FePdPt2 (P4/mmm) by DFT (r2SCAN) → elastic shear modulus 84 GPa, Young's modulus 225 GPa
CaLaIn2 (Fm-3m) by DFT (r2SCAN) → elastic shear modulus 22.5 GPa, Young's modulus 58.0 GPa, Poisson's ratio ν 0.29, density ρ 5.70 g cm⁻³, bulk modulus (K) 45.2 GPa, universal anisotropy index A^U 3.0
Zr4AsSe5 (C2/m) by DFT (r2SCAN) → elastic shear modulus 40.6 GPa, Young's modulus 101 GPa, Poisson's ratio ν 0.24, density ρ 5.82 g cm⁻³, bulk modulus (K) 63.7 GPa, universal anisotropy index A^U 0.73
Dy2Al3Si2 (C2/m) by DFT (r2SCAN) → elastic shear modulus 72.4 GPa, Young's modulus 173 GPa, Poisson's ratio ν 0.19, density ρ 5.81 g cm⁻³, bulk modulus (K) 93.8 GPa, universal anisotropy index A^U 0.19
InBi (Immm) by r²SCAN+rVV10 → elastic shear modulus 22.7 GPa, Young's modulus 59.2 GPa, Poisson's ratio ν 0.31, density ρ 9.17 g cm⁻³, bulk modulus (K) 51.2 GPa, universal anisotropy index A^U 1.6
SrP5 (P21/m) by DFT (r2SCAN) → elastic shear modulus 22.9 GPa, Young's modulus 57.1 GPa, Poisson's ratio ν 0.25, density ρ 2.96 g cm⁻³, bulk modulus (K) 29.2 GPa, universal anisotropy index A^U 2.3
CdIn3SnP5 (C2221) by r²SCAN+rVV10 → elastic shear modulus 33 GPa, Young's modulus 85 GPa
CsMoO2F3 (Imma) by DFT (r2SCAN) → elastic shear modulus 9.5 GPa, Young's modulus 25.2 GPa, Poisson's ratio ν 0.32, density ρ 4.11 g cm⁻³, bulk modulus (K) 22.5 GPa, universal anisotropy index A^U 2.1 [observed: CsMoO2F3 (phase not stated): density 4.19 g/cm³ (powder, direct density measurement)]
LaY4Se5 (C2/m) by DFT (r2SCAN) → elastic shear modulus 35.3 GPa, Young's modulus 92.4 GPa, Poisson's ratio ν 0.31, density ρ 5.96 g cm⁻³, bulk modulus (K) 80.8 GPa, universal anisotropy index A^U 3.8
CuGeO3 (R-3) by DFT (r2SCAN) → elastic shear modulus 25.3 GPa, Young's modulus 68.1 GPa, Poisson's ratio ν 0.35, density ρ 3.59 g cm⁻³, bulk modulus (K) 74.2 GPa, universal anisotropy index A^U 1.5 [observed: CuGeO3 (Pmma): density 5.1 g/cm³ (300 K), bulk modulus 40 GPa (energy-dispersive synchrotron X-ray diffraction)]
ZrTa2C3 (P-3m1) by DFT (r2SCAN) → elastic shear modulus 215 GPa, Young's modulus 522 GPa
C20H24Cd2Cl4N2O4 (P-1) by r²SCAN+rVV10 → elastic shear modulus 5.6 GPa, Young's modulus 14.5 GPa, Poisson's ratio ν 0.30, density ρ 1.99 g cm⁻³, bulk modulus (K) 10.9 GPa, universal anisotropy index A^U 4.3
Fe6Ga2Al (C2/m) by DFT (r2SCAN) → elastic shear modulus 57.0 GPa, Young's modulus 152 GPa, Poisson's ratio ν 0.34, density ρ 7.39 g cm⁻³, bulk modulus (K) 156 GPa, universal anisotropy index A^U 3.5
Tb2Os2Al (Immm) by DFT (r2SCAN) → elastic shear modulus 37 GPa, Young's modulus 102 GPa
CeIr3B2 (P6/mmm) by DFT (r2SCAN) → elastic shear modulus 126 GPa, Young's modulus 325 GPa, Poisson's ratio ν 0.29, density ρ 15 g cm⁻³, bulk modulus (K) 259 GPa, universal anisotropy index A^U 0.97
Fe5In3O12 (P-31m) by r²SCAN+U → elastic shear modulus 75 GPa, Young's modulus 198 GPa
ScZr4N4 (C2/m) by DFT (r2SCAN) → elastic shear modulus 123 GPa, Young's modulus 308 GPa
Nb6MoMn (I4/mmm) by DFT (r2SCAN) → elastic shear modulus 53.5 GPa, Young's modulus 145 GPa, Poisson's ratio ν 0.35, density ρ 8.63 g cm⁻³, bulk modulus (K) 163 GPa, universal anisotropy index A^U 0.28
LaCoSn2Bi (P4/mmm) by r²SCAN+rVV10 → elastic shear modulus 36.9 GPa, Young's modulus 95.0 GPa, Poisson's ratio ν 0.29, density ρ 8.51 g cm⁻³, bulk modulus (K) 72.9 GPa, universal anisotropy index A^U 0.42
ZrGeO3 (R-3) by DFT (r2SCAN) → elastic shear modulus 20 GPa, Young's modulus 51 GPa
ZrRhPtGa (I-4m2) by DFT (r2SCAN) → elastic shear modulus 58.0 GPa, Young's modulus 158 GPa, Poisson's ratio ν 0.37, density ρ 12 g cm⁻³, bulk modulus (K) 197 GPa, universal anisotropy index A^U 3.1
InHf2NS2 (R-3m) by DFT (r2SCAN) → elastic shear modulus 32 GPa, Young's modulus 83 GPa
C20H24N2O10 (P-1) by r²SCAN+rVV10 → elastic shear modulus 9.9 GPa, Young's modulus 26.2 GPa, Poisson's ratio ν 0.33, density ρ 1.62 g cm⁻³, bulk modulus (K) 19.1 GPa, universal anisotropy index A^U 6.4
CaYAuSi3 (Fmmm) by DFT (r2SCAN) → elastic shear modulus 59.4 GPa, Young's modulus 146 GPa, Poisson's ratio ν 0.23, density ρ 5.58 g cm⁻³, bulk modulus (K) 86.3 GPa, universal anisotropy index A^U 0.38
La3Pd2In3 (P-62m) by DFT (r2SCAN) → elastic shear modulus 24 GPa, Young's modulus 64 GPa
Y2RuGa4Ge2 (I4/mmm) by DFT (r2SCAN) → elastic shear modulus 48.6 GPa, Young's modulus 123 GPa, Poisson's ratio ν 0.27, density ρ 6.69 g cm⁻³, bulk modulus (K) 89.1 GPa, universal anisotropy index A^U 0.05
h-TiAl2 by DFT (r2SCAN) → elastic shear modulus 90 GPa, Young's modulus 215 GPa
VNiPd (C2/m) by DFT (r2SCAN) → elastic shear modulus 69.9 GPa, Young's modulus 188 GPa, Poisson's ratio ν 0.34, density ρ 9.37 g cm⁻³, bulk modulus (K) 192 GPa, universal anisotropy index A^U 2.8
Ho6Zn23 (Fm-3m) by DFT (r2SCAN) → elastic shear modulus 49.5 GPa, Young's modulus 125 GPa, Poisson's ratio ν 0.26, density ρ 8.48 g cm⁻³, bulk modulus (K) 87.4 GPa, universal anisotropy index A^U 0.31
MnNbS5 (P21/m) by r²SCAN+rVV10 → elastic shear modulus 25.1 GPa, Young's modulus 60.6 GPa, Poisson's ratio ν 0.21, density ρ 3.81 g cm⁻³, bulk modulus (K) 29.6 GPa, universal anisotropy index A^U 2.4
Tm6CoBi2 (P-62m) by r²SCAN+rVV10 → elastic shear modulus 35.8 GPa, Young's modulus 91.1 GPa, Poisson's ratio ν 0.27, density ρ 10.6 g cm⁻³, bulk modulus (K) 66.4 GPa, universal anisotropy index A^U 0.46
C8H7CoN3OS2 (P-1) by r²SCAN+rVV10 → elastic shear modulus 6.0 GPa, Young's modulus 16.2 GPa, Poisson's ratio ν 0.34, density ρ 1.82 g cm⁻³, bulk modulus (K) 13.5 GPa, universal anisotropy index A^U 5.2